DFT results

According to GGA-PBEsol, cubic ordered NaI0.25Br0.75 (space group #221) has a formation enthalpy of -1.60 eV/atom.
According to r2SCAN+U, trigonal barium manganese oxide BaMnO2 (space group #152) has a largest local moment of 3.81 μ_B, a saturation magnetization of 0.00 T and an energy of the lowest non-ferromagnetic order relative to the ferromagnetic state of -86 meV per magnetic atom.
According to GGA-PBEsol, trigonal yttrium scandium aluminum nitride YScAlN3 (space group #156) has a minimum optical phonon frequency ω_min at the Γ point (imaginary modes negative) of 146.6 cm⁻¹.
According to GGA-PBEsol, rhombohedral CNNb3 (space group #160) has an elastic stiffness c33 of 406.0 GPa, an elastic stiffness c44 of 102.8 GPa, a Drude ħω_p (rms average over x, y and z) of 5.233 eV, an in-plane Drude plasma frequency of 5.211 eV, an intraband plasma energy for polarisation parallel to the c axis of 5.277 eV and a ⟨ρλ⟩ (orientational average) of 8.819 10⁻¹⁶ Ω m².
According to r²SCAN, gamma′-V2O5 (space group Pnma) has a density of 3.20 g/cm^3, a decomposition energy ΔE_d (compound minus competing phases) of 50 meV per atom and an E_coh per atom of 5.79 eV/atom. As measured, V2O5 (Pmmn) has a density of 3.357 g/cm³ and a cohesive energy of 5.68 eV per atom (atomization enthalpy at 298 K, from measured heats, thermochemical cycle).
At the vdW-DF3-opt2 level, trigonal HK3O3Sn2 (space group #164) shows a density of 3.17 g/cm^3 and a decomposition energy ΔE_d (compound minus competing phases) of 139 meV per atom.
At the GGA-PBEsol level, hcp metallic silver (hcp (A3) input geometry) shows a ρ_0λ along c of 8.669 10⁻¹⁶ Ω m².
At the r²SCAN level, cubic manganese gallium nitride (space group #221) shows a density of 6.51 g/cm^3, an E_coh per atom of 3.87 eV/atom and an electronic DOS g(E_F) of 0.53 per eV per atom.
According to r2SCAN+rVV10, monoclinic tantalum molybdenum oxide TaMoO4 (space group #13) has a density of 8.14 g/cm^3 and an E_coh per atom of 6.89 eV/atom.
According to r2SCAN+rVV10, monoclinic O3PtSe (space group #12) has a magnetic moment per atom of 0.00 μ_B/atom.
At the r²SCAN level, cubic bismuth zinc selenide Bi2ZnSe4 (space group #227) shows a formation enthalpy of -0.47 eV/atom.
According to an independent-particle absorption spectrum (r2SCAN, shifted to HSE06's gap), tetragonal silver zinc diphosphate (space group #136) has a birefringence (λ = 589 nm) of 0.013 and an optical constant n at 589 nm of 1.73.
According to r²SCAN, Si4Ge3C (space group P-43m) has a formation enthalpy of 0.21 eV/atom.
According to r²SCAN, orthorhombic P3Si2 (space group #44) has a density of 2.47 g/cm^3, a decomposition energy ΔE_d (compound minus competing phases) of 162 meV per atom, an E_coh per atom of 3.91 eV/atom and an electronic DOS g(E_F) of 0.27 per eV per atom.
At the r²SCAN level, cubic rhodium iridium phosphide RhIrP (space group #216) shows a density of 12.84 g/cm^3, a decomposition energy ΔE_d (compound minus competing phases) of -5 meV per atom, an E_coh per atom of 5.98 eV/atom and an electronic DOS g(E_F) of 0.27 per eV per atom.
At the HSE level, monoclinic O6Pb2SbY (space group #15) shows a theoretical smallest direct gap of 4.02 eV, a density of 8.28 g/cm^3 and a decomposition energy ΔE_d (compound minus competing phases) of 27 meV per atom.
At the GGA-PBEsol level, In2SbN (space group P-4m2) shows a DOS near E_F (about ±0.4 eV) of 0.445 states/eV per atom and a highest zone-center phonon frequency of the computed cell of 439.7 cm⁻¹.
According to PBEsol+DMFT at 600 K, perovskite lanthanum titanium trioxide (space group #62) (double counting: following, kelvin: 600) has a magnetic-ion contribution to the states at the poorer edge of the DMFT gap (0 if there is no gap or a wide band sets it) of 84 %.
At the PBE+D3(BJ) level, a sheet of SnSSe (space group C2/m) (1 layer) shows a cleaving energy of 0.34 J/m².
According to GGA-PBE, aluminium nitride has a hole effective mass m_h* harmonically averaged over directions of 0.657 m_0.
At the G0W0 with spin-orbit coupling level, orthorhombic ClGaTe (space group #58) shows a theoretical band-gap energy of 3.38 eV.
According to GGA-PBE, cubic perovskite potassium trifluoromagnesate (at 6 GPa) has an atomic volume of 12.6 Å^3/atom. As measured, KMgF3 (Pm-3m) at ambient pressure has a volume of 12.67 Å³/atom (diffraction).
At the GGA-PBE level, hcp Mg (space group P63/mmc) (+1.5% biaxial strain in the (10-10) plane) shows a minimum optical phonon frequency ω_min at the Γ point (imaginary modes negative) of 115.4 cm⁻¹.
At the SevenNet-0 (machine-learned potential) level, tetragonal AlIn2N2P (space group #119) (remark: doubtful: it relaxed to a cell whose proportions differ from the given one's by over 8%; without LO-TO splitting) shows a highest-frequency Γ mode without LO–TO splitting of 559 cm⁻¹.